We ran r²SCAN with the coupling to phonons on LaRh3B2 (P6/mmm) and found that its Sommerfeld coefficient γ in r2SCAN is 12.85 mJ/(mol K²). As measured, it has a Sommerfeld coefficient of 11.82 mJ/(mol K²) (from the heat capacity, on a polycrystal).